First-principles data

At the r2SCAN+rVV10 level, the I4/m Nb4N5 (001)/Fm-3m NbN (100) interface shows a W_sep of 3.42 J m-2, a shortest interatomic distance across the interface of 2.17 Å and a contact potential difference of 0.23 eV.
At the r2SCAN+U level, ZnVF5 (C2/c) shows a ΔE_f of -2.90 eV atom⁻¹.
At the HSE06 level, CaPt5Si3 (No. 63) shows a calculated energy gap of 0.00 eV.
At the r2SCAN level, SrRh2SnSb (No. 129) shows a principal component of the electric field gradient at the strontium site of 0.52 ×10²¹ V/m², a quadrupole asymmetry parameter for strontium of 0.00, a magnitude of e²qQ/h at the Sr site of 3.82 MHz, a highest nuclear quadrupole resonance frequency of strontium of 0.636 MHz, a principal component of the electric field gradient at the tin site of -6.53 ×10²¹ V/m² and a quadrupole asymmetry parameter for tin of 0.00.
According to r2SCAN, LaNbSi3 (No. 194) has a ΔE_f of -0.68 eV atom⁻¹.
According to r2SCAN, Bi4PdO7 (C2/m) has a Bader volume averaged over Bi sites of 17.6 Å3, a Bader volume averaged over Pd sites of 16.5 Å3 and a Bader volume averaged over O sites of 12.9 Å3.
At the r2SCAN+U level, NiO (Fm-3m) (temperature: 300, grain: 20) (remark: without scattering by spins) shows a largest principal value of the r2SCAN+U BTE lattice thermal conductivity tensor at 300 K of 42.03 W m-1 K-1, a directionally averaged isotopically pure lattice thermal conductivity κ_lat at 300 K from the Boltzmann transport equation with r²SCAN+U of 43.71 W m-1 K-1, a r2SCAN+U phonon thermal conductivity in the a direction at 300 K from Boltzmann transport theory of 42.03 W m-1 K-1, a b-axis κ_L at 300 K from the phonon BTE with r2SCAN+U of 42.03 W m-1 K-1 and a lattice thermal conductivity along the c axis at 300 K (BTE, r2SCAN+U) of 42.03 W m-1 K-1. Experiment gives it a thermal conductivity of 45 W/(m K) (298 K) and a thermal conductivity of 30 W/(m K) (300 K).
According to r2SCAN, LaNi2GaSb (No. 129) has a calculated energy gap including spin-orbit interaction of 0.00 eV.
According to r2SCAN on a learned potential's paths, Se diffusing interstitially in ZnSe (path: the easiest that leads in all three directions) has a migration barrier E_m for 3D percolation of 0.08 eV.
At the r2SCAN level, Ca2Au3Ga5 (Ibam) shows an atomic volume of 20.0 Å³ per atom.
According to r2SCAN+rVV10, C14H24Cl2N4O10 (P-1) has a principal component of the electric field gradient at the chlorine site of 0.55 ×10²¹ V/m², a quadrupole asymmetry parameter for chlorine of 0.66, a magnitude of e²qQ/h at the Cl site of 1.09 MHz and a highest nuclear quadrupole resonance frequency of chlorine of 0.583 MHz.
At the r2SCAN level, Tl2YNpO8 (No. 65) shows a calculated energy gap of 0.72 eV.
At the LAK level, PtIn4 (No. 221) (on the lattice of CoIn4) shows a DOS near E_F (about ±0.2 eV) of 0.423 states/eV per atom.
According to G0W0 with spin-orbit coupling, PtGeS (No. 198) has a calculated energy gap of 1.52 eV.
According to r2SCAN, DyFe2Ge2 (No. 139) has an occupation n_4p per Ge atom of 3.2 and a centroid of the occupied Ge 4p PDOS (E_F = 0) of -3.43 eV.
At the r2SCAN level, β-SrCN2 shows a constant-volume temperature coefficient of the bandgap at 300 K of -0.96 meV/K, an electron-phonon zero-point renormalization of the band gap (fixed lattice) of -399 meV and an explicit electron-phonon contribution to the E_g shift at 300 K (zero-point plus thermal) of -577 meV.